First-principles data

Crystal  Space group  Case  Functional  Remark  Result  experimental value
Cu2HgPbS3Se  P1  P1 ordered phase, 50% dissimilar pairs  HSE  -  electronic density of states near the Fermi level (within about 0.4 eV) 0.168 states/eV per atom  -
Ag3Bi3GeS8  R-3m  -  r2SCAN shifted to the HSE06 gap  -  calculated absorption onset relative to the band gap 0.67 eV; lowest photon energy with direct absorption coefficient α_dir ≥ 10 μm⁻¹ 2.45 eV; α_direct at λ = 589 nm 5.8 per μm; ideal solar cell efficiency η (thickness L = 0.5 μm, direct absorption) 14.9 %  -
weberite-type La3TaO7  -  ε_[100] = +0.5%, uniaxial  GGA-PBEsol  without LO-TO splitting  maximum zone-center phonon frequency (no LO-TO splitting) 842 cm^-1  -
ekanite (Ca2ThSi8O20)  -  P_Si center, growth conditions most conducive to defect formation  r2SCAN with HSE06 band edges  -  formation energy with the Fermi level at midgap 0.74 eV  -
FeScF5  P21/c  -  HSE  -  calculated Eg^dir 4.34 eV  -
CsNaSiAs2  Cmme  -  r2SCAN+rVV10  -  volume per atom 29.2 Å^3/atom  -
K2Ce(PO4)2  I41/amd  r²SCAN-relaxed geometry  PBE0  -  calculated VBM–CBM gap 3.93 eV  K2Ce(PO4)2 (P21/c): band gap 2.46 eV (optical absorption)
Au3InSn2  I4/mmm  -  r²SCAN  -  ε1 at 633 nm -33; imaginary relative permittivity (2nk) at 633 nm 22  -
Hf3RhZn2  P4/mmm  -  r²SCAN  -  G 47.8 GPa; tensile modulus 129 GPa; Poisson's ratio 0.35; density 12.2 g/cm3; bulk modulus 143 GPa; universal anisotropy index A^U 0.87  -
Ba3Si4P6  P21/m  hole transport  r2SCAN+SOC  The undoped crystal's own electrons and holes change the coefficient by 10 μV/K or more up to 10¹⁹ per cm³ at 900 K, and the second set's often at heavier doping and lower temperature too. Those values hang on the gap, and on giving electrons and holes the same relaxation time. r2SCAN usually makes a gap too narrow. HSE06 gives these bands a gap of 1.08 eV  Seebeck coefficient at 900 K and a carrier concentration of 1e+19 cm⁻³ 396 μV/K; Seebeck coefficient at 900 K and a carrier concentration of 1e+20 cm⁻³ 242 μV/K; Seebeck coefficient at 900 K and a carrier concentration of 1e+21 cm⁻³ 101 μV/K  -
BaSr2Hf6N9  P-31m  -  r2SCAN, for the best-conducting or the mean polarisation  -  lowest plasmon resonance energy (max-conductivity or avg. polarization) 1.84 eV  -
CsNaTiO3  Cmcm  Na_Ti center  r2SCAN with HSE06 band edges  further charges may be stable  (0/1−) acceptor level above the valence band 1.79 eV; (0/1−) acceptor level below the conduction band 3.37 eV; (1−/2−) double acceptor level above the valence band 2.27 eV; (1−/2−) double acceptor level below the conduction band 2.89 eV; (2−/3−) triple acceptor level above the valence band 3.53 eV; (2−/3−) triple acceptor level below the conduction band 1.64 eV  -
ScCoIr2B2  Cmmm  -  r²SCAN  -  λ at the reflectance dip 470 nm; reflectivity at the dip wavelength 47 %  -
Tm2GaGe  P21/m  -  r²SCAN  -  electron-phonon resistivity at 300 K 34.0 μΩ cm  -
Ho4InS2  Cmcm  (012) surface  r2SCAN+rVV10  -  γ_surf 1.26 J/m2  -
CuMg2Ta2O8  C2/c  -  r2SCAN+U  -  distance between the nearest tantalum and oxygen atoms 1.84 angstrom; distance between the nearest copper and oxygen atoms 1.92 angstrom; distance between the nearest magnesium and oxygen atoms 1.98 angstrom  -